Computed values

Ba2Au4InSi3 (P-4m2) / r2SCAN meta-GGA / shear modulus: 31.9 GPa / Young's modulus: 84.5 GPa / Poisson ratio: 0.32 / density: 9.34 g/cm³ / hydrostatic bulk modulus: 80.1 GPa / universal anisotropy index: 0.30
intermetallic MnPd3 (P6_3/mmc, #194) / r2SCAN meta-GGA / shear modulus: 46 GPa / Young's modulus: 125 GPa
Ba2FeScO6 (barium iron scandium oxide) (Fm-3m, #225) / r2SCAN+U / shear modulus: 97.9 GPa / Young's modulus: 241 GPa / Poisson ratio: 0.23 / density: 6.09 g/cm³ / hydrostatic bulk modulus: 150 GPa / universal anisotropy index: 0.05
GdNiIn2 (Cmcm) / r2SCAN meta-GGA / shear modulus: 40.7 GPa / Young's modulus: 106 GPa / Poisson ratio: 0.30 / density: 8.86 g/cm³ / hydrostatic bulk modulus: 85.1 GPa / universal anisotropy index: 0.86
BaCu2As2 (barium copper arsenide) (I4/mmm, #139) / r2SCAN meta-GGA / shear modulus: 29 GPa / Young's modulus: 76 GPa
Ba5O14P3 (P6_3/m, #176) / r2SCAN meta-GGA / shear modulus: 27.6 GPa / Young's modulus: 73.2 GPa / Poisson ratio: 0.33 / density: 4.77 g/cm³ / hydrostatic bulk modulus: 70.1 GPa / universal anisotropy index: 0.12
GdNbO4 (P2/c) / r2SCAN meta-GGA / shear modulus: 67.7 GPa / Young's modulus: 178 GPa / Poisson ratio: 0.31 / density: 6.90 g/cm³ / hydrostatic bulk modulus: 157 GPa / universal anisotropy index: 0.24 [experiment: GdNbO4 (C2/c): bulk modulus 164 GPa (powder, high-pressure X-ray diffraction)]
Ca2LaMoO6 (calcium lanthanum molybdenum oxide) (P-1, #2) / r2SCAN+U / shear modulus: 56.4 GPa / Young's modulus: 147 GPa / Poisson ratio: 0.30 / density: 4.54 g/cm³ / hydrostatic bulk modulus: 119 GPa / universal anisotropy index: 0.27
BaNi3As2 (C2/m) / r2SCAN meta-GGA / shear modulus: 25.3 GPa / Young's modulus: 68.1 GPa / Poisson ratio: 0.35 / density: 7.14 g/cm³ / hydrostatic bulk modulus: 72.5 GPa / universal anisotropy index: 4.5
LaNbGe3 (lanthanum niobium germanide) (P6_3/mmc, #194) / r2SCAN+rVV10 / shear modulus: 70 GPa / Young's modulus: 174 GPa
ZnIn2Te4 (zinc indium telluride) (I-42m, #121) / r2SCAN+rVV10 / shear modulus: 17.5 GPa / Young's modulus: 44.5 GPa / Poisson ratio: 0.27 / density: 5.69 g/cm³ / hydrostatic bulk modulus: 32.3 GPa / universal anisotropy index: 0.91 [experiment: ZnIn2Te4 (defect chalcopyrite, I-4): density 5.83 g/cm³]
Mg4Hg11MnSe16 (I-42m) / r2SCAN+rVV10 / shear modulus: 13 GPa / Young's modulus: 37 GPa
intermetallic YReFe11 (Imm2, #44) / r2SCAN meta-GGA / shear modulus: 81 GPa / Young's modulus: 206 GPa
intermetallic MnNiPd2 (P4/mmm, #123) / r2SCAN meta-GGA / shear modulus: 73.2 GPa / Young's modulus: 191 GPa / Poisson ratio: 0.31 / density: 9.88 g/cm³ / hydrostatic bulk modulus: 167 GPa / universal anisotropy index: 1.0
La2MgIr3As4 (lanthanum magnesium iridium arsenide) (P-4m2, #115) / r2SCAN meta-GGA / shear modulus: 45.1 GPa / Young's modulus: 121 GPa / Poisson ratio: 0.34 / density: 10.1 g/cm³ / hydrostatic bulk modulus: 129 GPa
Mn2Fe7 (P-3m1) / r2SCAN meta-GGA / shear modulus: 51 GPa
ScHf2TiN4 (scandium hafnium titanium nitride) (P2/m, #10) / r2SCAN meta-GGA / shear modulus: 181 GPa / Young's modulus: 434 GPa / Poisson ratio: 0.20 / density: 9.50 g/cm³ / hydrostatic bulk modulus: 239 GPa / universal anisotropy index: 0.07
YPTeS3 (P-1, #2) / r2SCAN+rVV10 / shear modulus: 11.5 GPa / Young's modulus: 28.2 GPa / Poisson ratio: 0.23 / density: 3.56 g/cm³ / hydrostatic bulk modulus: 12.4 GPa / universal anisotropy index: 4.8
L12 Pb3La / r2SCAN meta-GGA / shear modulus: 19 GPa / Young's modulus: 52 GPa
FeCu7La6Sr2O20 (Pm, #6) / r2SCAN+U / shear modulus: 64.7 GPa / Young's modulus: 169 GPa / Poisson ratio: 0.31 / density: 6.75 g/cm³ / hydrostatic bulk modulus: 146 GPa / universal anisotropy index: 0.71
ScTi4Pt5 (P4/mmm) / r2SCAN meta-GGA / shear modulus: 89.6 GPa / Young's modulus: 233 GPa / Poisson ratio: 0.30 / density: 12.8 g/cm³ / hydrostatic bulk modulus: 195 GPa / universal anisotropy index: 0.61
AgZn2GaS4 (silver zinc gallium sulfide) (Pmn2_1, #31) / r2SCAN meta-GGA / shear modulus: 28 GPa / Young's modulus: 75 GPa
Ba3C2N4 (Immm, #71) / r2SCAN meta-GGA / shear modulus: 26.3 GPa / Young's modulus: 65.5 GPa / Poisson ratio: 0.24 / density: 4.75 g/cm³ / hydrostatic bulk modulus: 42.6 GPa / universal anisotropy index: 0.12
Pd2CuSb (Fm-3m) / r2SCAN meta-GGA / shear modulus: 20.3 GPa / Young's modulus: 58.1 GPa / Poisson ratio: 0.43 / density: 10.5 g/cm³ / hydrostatic bulk modulus: 142 GPa / universal anisotropy index: 14
intermetallic Zr3Pd4Bi4 (Pm, #6) / r2SCAN meta-GGA / shear modulus: 26.5 GPa / Young's modulus: 72.2 GPa / Poisson ratio: 0.36 / density: 10.2 g/cm³ / hydrostatic bulk modulus: 85.1 GPa / universal anisotropy index: 1.1
MgCdZn2Se4 (I-42m) / r2SCAN+rVV10 / shear modulus: 21.0 GPa / Young's modulus: 56.5 GPa / Poisson ratio: 0.34 / density: 4.90 g/cm³ / hydrostatic bulk modulus: 59.3 GPa / universal anisotropy index: 0.93
Er4Rh7Sb6 (erbium rhodium antimonide) (Im-3m, #229) / r2SCAN meta-GGA / shear modulus: 61.2 GPa / Young's modulus: 160 GPa / Poisson ratio: 0.30 / density: 10.7 g/cm³ / hydrostatic bulk modulus: 136 GPa / universal anisotropy index: 0.06
C28H22Cl4N2Pt (P-1, #2) / r2SCAN+rVV10 / shear modulus: 4.8 GPa / Young's modulus: 12.7 GPa / Poisson ratio: 0.31 / density: 1.79 g/cm³ / hydrostatic bulk modulus: 10.1 GPa / universal anisotropy index: 1.9
CaLaI5 (calcium lanthanum iodide) (Cmcm, #63) / r2SCAN+rVV10 / shear modulus: 9 GPa / Young's modulus: 22 GPa
intermetallic AgIn2 (Fm-3m, #225) / r2SCAN meta-GGA / shear modulus: 17.3 GPa / Young's modulus: 46.9 GPa / Poisson ratio: 0.36 / density: 7.74 g/cm³ / hydrostatic bulk modulus: 55.1 GPa / universal anisotropy index: 0.33
intermetallic Hf6RuGa2 (P-62m, #189) / r2SCAN meta-GGA / shear modulus: 60 GPa / Young's modulus: 156 GPa
Ga5As2PS3 (Pmm2, #25) / r2SCAN meta-GGA / shear modulus: 32.0 GPa / Young's modulus: 79.9 GPa / Poisson ratio: 0.25 / density: 4.23 g/cm³ / hydrostatic bulk modulus: 52.9 GPa / universal anisotropy index: 1.0